Calculated properties

Formula & Symmetry & Case & experiment & Method & Remark & Result \\
\hline
monoclinic PuSO$_{7}$Te & P2$_{1}$/c, #14 & - & - & r2SCAN+rVV10 & - & theoretical energy band gap 1.47 eV \\
tetragonal ordered La$_{3}$In$_{0.5}$Ga$_{0.5}$ & P4/mmm, #123 & - & - & r2SCAN & - & theoretical energy band gap 0.00 eV \\
AuAl$_{2}$ (111)/1L-WSe$_{2}$ & - & - & - & r2SCAN+rVV10 & - & work of separation without relaxation 0.501 J/m²; height of the monolayer above the substrate surface 2.755 Å; work function Φ of the contact 4.408 eV; ΔE$_{vac}$ on adding the sheet -0.171 eV \\
orthorhombic CdGeN$_{2}$ & Pna2$_{1}$, #33 & - & - & r2SCAN & - & formation enthalpy -0.11 eV per atom \\
tetragonal Cu$_{4}$O$_{3}$ & I4$_{1}$/amd, #141 & - & Cu4O3 (I41/amd): optical gap = 1.37 eV (the onset of strong absorption, above a weaker tail, at room temperature, by optical absorption, on a film) & HSE06 & - & theoretical energy band gap 2.50 eV \\
hexagonal C40 TiSi$_{2}$ & - & - & TiSi2 (Fddd): plasma energy = 4.2 eV (Drude fit to optical constants) & r2SCAN & - & bare conduction-electron plasma energy E$_{p}$ 5.02 eV; minimum principal-axis bare plasma energy ħω_p,min 4.39 eV; ħω of the lowest plasmon 19.49 eV; solar absorptance of an opaque sample 46 %; T$_{lum}$ (film thickness 10 nm) 29 %; hyperbolic spectral bandwidth Δ(ħω) 0.00 eV \\
trigonal AlYTeO$_{6}$ & P$\bar{3}$1c, #163 & Te$_\text{Al}$ & - & r2SCAN with HSE06 band edges & further charges may be stable & (3+/+) CTL above the VBM 2.74 eV; (3+/+) CTL below the CBM 2.90 eV \\
Cu3ClI2 & Imm2 & - & - & LDA & - & hole eff. mass (directional harmonic avg.) 0.441 mₑ \\